- tetragonal Cu2InGaS4 (I-42m, No. 121): r2SCAN high-frequency relative permittivity 7.91, ε_ion 2.81, optical index n 2.81, birefringence magnitude 0.065, normal-incidence reflectivity from ε∞ 0.226, electronic polarisability 26.4 Å³ per formula unit
- monoclinic Na3GaF6 (P21/c, No. 14): r2SCAN high-frequency relative permittivity 1.92, ε_ion 5.15, optical index n 1.39, birefringence magnitude 0.003, normal-incidence reflectivity from ε∞ 0.026, electronic polarisability 6.77 Å³ per formula unit
- tetragonal Cd5OS4 (I-4m2, No. 119): HSE06 high-frequency relative permittivity 5.26, optical index n 2.29, birefringence magnitude 0.022, normal-incidence reflectivity from ε∞ 0.154, electronic polarisability 32.4 Å³ per formula unit
- orthorhombic NaScCl4 (Pbcn, No. 60): r²SCAN and r²SCAN+rVV10 high-frequency relative permittivity 2.95, ε_ion 3.58, optical index n 1.72, birefringence magnitude 0.057, normal-incidence reflectivity from ε∞ 0.070, electronic polarisability 13.9 Å³ per formula unit
- C8HCsN4O2 (P-1): r²SCAN and r²SCAN+rVV10 high-frequency relative permittivity 3.04, ε_ion 1.82, optical index n 1.74, birefringence magnitude 0.494, normal-incidence reflectivity from ε∞ 0.073, electronic polarisability 21.9 Å³ per formula unit
- tetragonal Ba4Hf3TiO12 (P4/mmm, No. 123): HSE06 high-frequency relative permittivity 4.39, min. optical phonon freq. (Γ point) -329 cm⁻¹, max. Gamma-point phonon frequency (incl. LO/TO splitting) 744 cm⁻¹
- monoclinic BiScS3 (P21/m, No. 11): HSE06 high-frequency relative permittivity 7.54, optical index n 2.75, birefringence magnitude 0.487, normal-incidence reflectivity from ε∞ 0.217, electronic polarisability 20.5 Å³ per formula unit
- triclinic BaRuO4F (P-1, No. 2): HSE06 high-frequency relative permittivity 3.11, optical index n 1.76, birefringence magnitude 0.043, normal-incidence reflectivity from ε∞ 0.076, electronic polarisability 11.4 Å³ per formula unit
- α-UOF4: HSE06 high-frequency relative permittivity 2.39, optical index n 1.54, birefringence magnitude 0.017, normal-incidence reflectivity from ε∞ 0.046, electronic polarisability 7.35 Å³ per formula unit
- Mn2FeCr3O8 (R-3m): HSE06 high-frequency relative permittivity 4.66, optical index n 2.16, birefringence magnitude 0.022, normal-incidence reflectivity from ε∞ 0.135, electronic polarisability 19.9 Å³ per formula unit
- hexagonal Li3Sb: HSE06 high-frequency relative permittivity 7.28, optical index n 2.70, birefringence magnitude 0.054, normal-incidence reflectivity from ε∞ 0.211, electronic polarisability 12.8 Å³ per formula unit
- rhombohedral Ba3FeO4 (R-3c, No. 167): r²SCAN+U and HSE06 high-frequency relative permittivity 3.93, ε_ion 19.2, optical index n 1.98, birefringence magnitude 0.035, normal-incidence reflectivity from ε∞ 0.109, electronic polarisability 17.8 Å³ per formula unit
- rhombohedral Sr2NI (R-3m, No. 166): r²SCAN and r²SCAN+rVV10 high-frequency relative permittivity 5.04, ε_ion 8.58, optical index n 2.24, birefringence magnitude 0.002, normal-incidence reflectivity from ε∞ 0.147, electronic polarisability 14.6 Å³ per formula unit
- Na2Mg(CO3)2 (R-3): r2SCAN high-frequency relative permittivity 2.41, ε_ion 4.31, optical index n 1.55, birefringence magnitude 0.149, normal-incidence reflectivity from ε∞ 0.047, electronic polarisability 8.71 Å³ per formula unit; vs experimental value: refractive index = 1.605 (at 589 nm, in the basal plane)
- B4 ZnO: r2SCAN high-frequency relative permittivity 4.37, min. optical phonon freq. (Γ point) 92 cm⁻¹, max. Gamma-point phonon frequency (incl. LO/TO splitting) 566 cm⁻¹; vs experimental value: electronic permittivity = 3.7 (wurtzite, 298 K)
- triclinic C2H7GdO8S (P-1, No. 2): r²SCAN+rVV10 and HSE06 high-frequency relative permittivity 2.64, ε_ion 3.58, optical index n 1.62, birefringence magnitude 0.070, normal-incidence reflectivity from ε∞ 0.057, electronic polarisability 14.5 Å³ per formula unit
- monoclinic Sr2RhZrO6 (C2/m, No. 12): HSE06 high-frequency relative permittivity 5.53, optical index n 2.35, birefringence magnitude 0.051, normal-incidence reflectivity from ε∞ 0.163, electronic polarisability 18.6 Å³ per formula unit
- diopside-type CaMgGe2O6: r2SCAN high-frequency relative permittivity 3.20, ε_ion 5.75, optical index n 1.79, birefringence magnitude 0.039, normal-incidence reflectivity from ε∞ 0.080, electronic polarisability 12.0 Å³ per formula unit
- monoclinic Lu15ScO24 (C2, No. 5): r2SCAN high-frequency relative permittivity 3.90, ε_ion 9.07, optical index n 1.98, birefringence magnitude 0.003, normal-incidence reflectivity from ε∞ 0.107, electronic polarisability 64.6 Å³ per formula unit
- orthorhombic Ba2Gd(CO3)2F3 (Pbcn, No. 60): r²SCAN and HSE06 high-frequency relative permittivity 2.67, ε_ion 6.01, optical index n 1.63, birefringence magnitude 0.039, normal-incidence reflectivity from ε∞ 0.058, electronic polarisability 16.8 Å³ per formula unit
- orthorhombic Ca3MnN4 (Pnma, No. 62): HSE06 high-frequency relative permittivity 7.00, optical index n 2.65, birefringence magnitude 0.429, normal-incidence reflectivity from ε∞ 0.204, electronic polarisability 17.0 Å³ per formula unit
- SrTi2O5 (Cmcm): r2SCAN high-frequency relative permittivity 5.22, ε_ion 60.6, optical index n 2.28, birefringence magnitude 0.071, normal-incidence reflectivity from ε∞ 0.153, electronic polarisability 13.6 Å³ per formula unit
- tetragonal MnAl2Te4 (I-42m, No. 121): r²SCAN+rVV10 and PBEsol+U high-frequency relative permittivity 7.78, ε_ion 2.15, optical index n 2.79, birefringence magnitude 0.006, normal-incidence reflectivity from ε∞ 0.223, electronic polarisability 36.2 Å³ per formula unit
- triclinic KFeH4P4O14 (P-1, No. 2): r²SCAN+U+rVV10 and HSE06 high-frequency relative permittivity 2.56, ε_ion 3.46, optical index n 1.60, birefringence magnitude 0.076, normal-incidence reflectivity from ε∞ 0.053, electronic polarisability 22.0 Å³ per formula unit